{"compound": "tetragonal Ba2CuInO3S", "space_group": "P4/nmm", "method": "hybrid DFT (HSE06)", "computed minimum vertical band gap [eV]": 1.706, "median optical excitation energy [eV]": 7.790}
{"compound": "trigonal ordered CuGa0.5Al0.5O2", "space_group": "P-3m1", "method": "hybrid DFT (HSE06)", "computed minimum vertical band gap [eV]": 3.924}
{"compound": "monoclinic Cd2Mg6Se9Te3Zn4", "space_group": "Pm", "system": "on the lattice of Mg6Cd2Zn4Te3S9", "method": "hybrid DFT (HSE06)", "computed minimum vertical band gap [eV]": 1.247, "median optical excitation energy [eV]": 6.234}
{"compound": "tetragonal F3InTl", "space_group": "I4/mmm", "method": "DFT (LDA)", "computed minimum vertical band gap [eV]": 3.026}
{"compound": "tetragonal O8Si3Zr", "space_group": "P-42m", "method": "GW (G0W0@HSE06)", "computed minimum vertical band gap [eV]": 6.850}
{"compound": "rhombohedral KORb", "space_group": "R-3m", "method": "DD-r²SCANH", "computed minimum vertical band gap [eV]": 4.376}
{"compound": "monoclinic AlBGaP3", "space_group": "Cm", "method": "evGW@r²SCAN", "computed minimum vertical band gap [eV]": 2.200}
{"compound": "C", "space_group": "Fd-3m", "experiment": "smallest direct gap = 7.3 eV (diamond, Γ25'v to Γ15c)", "method": "DFT (LDA)", "computed minimum vertical band gap [eV]": 5.626}
{"compound": "monoclinic Cl6HgPdTl2", "space_group": "C2/m", "method": "DFT (LDA)", "computed minimum vertical band gap [eV]": 1.448}
{"compound": "2H-MoTe2", "space_group": "P63/mmc", "system": "+2.25% uniaxial strain along [1-100]", "experiment": "unstrained MoTe2 (P63/mmc): smallest direct gap = 1.03 eV (room-temperature photoluminescence)", "method": "HSE12s", "computed minimum vertical band gap [eV]": 1.203}
{"compound": "beta-beryllium monoxide", "system": "at 10 GPa", "experiment": "BeO (P63mc) at ambient pressure: band gap = 10.6 eV", "method": "hybrid DFT (HSE06)", "computed minimum vertical band gap [eV]": 9.517}
{"compound": "Cd2Zn3S4Se", "space_group": "Imm2", "method": "DD-RSH-CAM", "computed minimum vertical band gap [eV]": 2.825}